fcc Ti was studied in DFT (r2SCAN), where its DOS within ~0.2 eV of EF equals 1.570 states/eV per atom, its ⟨vF⟩ equals 3.472 10⁵ m/s, its direction-averaged ωp equals 5.648 eV and its directionally averaged resistivity–mean free path product equals 5.907 10⁻¹⁶ Ω m². As measured, Ti (P63/mmc) has a plasma energy of 2.52 eV (Drude fit by eye to infrared optical constants).
cubic RhCuAl in F-43m (using the AgCuAl cell parameters) was studied in DFT (r2SCAN), where its DOS within ~0.2 eV of EF equals 0.502 states/eV per atom, its ⟨vF⟩ equals 5.440 10⁵ m/s, its direction-averaged ωp equals 5.079 eV and its directionally averaged resistivity–mean free path product equals 11.92 10⁻¹⁶ Ω m².
beta-PdZn in P4/mmm was studied in DFT-LDA, where its DOS within ~0.2 eV of EF equals 0.207 states/eV per atom, its ⟨vF⟩ equals 11.13 10⁵ m/s, its GH equals 61.13 GPa, its VRH Young's modulus equals 165.7 GPa, its elastic stiffness constant C11 equals 274.4 GPa and its elastic stiffness constant C12 equals 125.0 GPa.
Within DFT (PBEsol), Ta in Im-3m (+1% biaxial strain in the (001) plane, other dimensions held) is found to have a DOS within ~0.2 eV of EF of 1.332 states/eV per atom, a ⟨vF⟩ of 5.998 10⁵ m/s, a direction-averaged ωp of 8.895 eV, an intraband plasma frequency ωp (E ∥ ab) of 8.858 eV, a bare c-axis plasma frequency ωp,c of 8.967 eV and a directionally averaged resistivity–mean free path product of 4.224 10⁻¹⁶ Ω m². When unstrained Ta (Im-3m) is measured, the plasma energy is 6.2 eV and the plasma energy is 7.2 eV (295 K, Drude fit).
Within DFT (PBE), fcc Cu is found to have a DOS within ~0.2 eV of EF of 0.305 states/eV per atom and a ⟨vF⟩ of 10.87 10⁵ m/s.
Ti3Ta3Al2 in R32 (on the lattice of Ti3W3Al2) was studied in DFT (r2SCAN), where its DOS within ~0.2 eV of EF equals 1.230 states/eV per atom.
Within AM05, trigonal TaNb2C3 in P-3m1 is found to have a DOS within ~0.2 eV of EF of 0.335 states/eV per atom.
Within DFT (PBEsol), tetragonal IrCu2Al3 in P4/mmm is found to have a DOS within ~0.2 eV of EF of 0.347 states/eV per atom.
Cu2RhPt in I4/mmm was studied in DFT (PBE), where its DOS within ~0.2 eV of EF equals 1.533 states/eV per atom and its ⟨vF⟩ equals 2.419 10⁵ m/s.
Within DFT (PBEsol), a freestanding sheet of Janus PtSSe in P3m1 (4 monolayers) (remark: doubtful) is found to have a DOS within ~0.2 eV of EF of 0.173 states/eV per atom.
rock-salt TaC in Fm-3m was studied in DFT (r2SCAN), where its DOS within ~0.2 eV of EF equals 0.304 states/eV per atom, its ⟨vF⟩ equals 9.963 10⁵ m/s, its direction-averaged ωp equals 8.449 eV and its directionally averaged resistivity–mean free path product equals 6.980 10⁻¹⁶ Ω m². As measured, it has a plasma energy of 7.9 eV (fit to optical phase data).
purple plague (AuAl2) in Fm-3m (using the AuGa2 cell parameters) was studied in DFT (PBEsol), where its DOS within ~0.2 eV of EF equals 0.308 states/eV per atom and its ⟨vF⟩ equals 10.86 10⁵ m/s.